Simulation summary

MACE-MPA-0 (machine-learned potential) predicts that osbornite (titanium nitride) has a volume of 9.5 Å^3/atom. When it is measured, the volume is 9.51 Å³/atom (diffraction).

r2SCAN+D3(BJ)-ATM gives SrGe$_{2}$ (strontium digermanide) (space group P6/mmm, no. 191) a volume of 25.2 Å^3/atom. As measured, SrGe2 (P-3m1) has a volume of 25.11 Å³/atom (diffraction).

r2SCAN+rVV10 gives BaZnTh$_{2}$N$_{4}$ (space group R$\bar{3}$m, no. 166) a volume of 20.4 Å^3/atom.

r²SCAN predicts that YRu$_{3}$B$_{2}$ (space group P6/mmm, no. 191) has a volume of 13.1 Å^3/atom. In the lab, it shows a volume of 13.13 Å³/atom (diffraction).

PBE predicts that KFeVO$_{4}$ (space group I$\bar{4}$, no. 82) has a volume of 18.4 Å^3/atom.

PBEsol predicts that Ti2AgAl (space group P3m1) has a volume of 16.4 Å^3/atom.

r²SCAN predicts that Nb$_{5}$AlSn$_{3}$ (space group P6$_{3}$/mcm, no. 193) has a volume of 18.7 Å^3/atom.

r²SCAN gives NaNiSe (space group P4/nmm) a volume of 17.8 Å^3/atom.

PBEsol predicts that 1T-palladium ditelluride (under 1 GPa pressure) has a volume of 23.6 Å^3/atom. When PdTe2 (P-3m1) at ambient pressure is measured, the volume is 23.90 Å³/atom (113 K, diffraction).

WC gives wurtzite gallium antimonide a volume of 29.2 Å^3/atom.

r²SCAN gives Tc$_{4}$Fe$_{2}$GeSb (space group R$\bar{3}$m, no. 166) a volume of 14.2 Å^3/atom.

r2SCAN+D4 gives GeSiAsH (space group Pnma, no. 62) a volume of 19.6 Å^3/atom.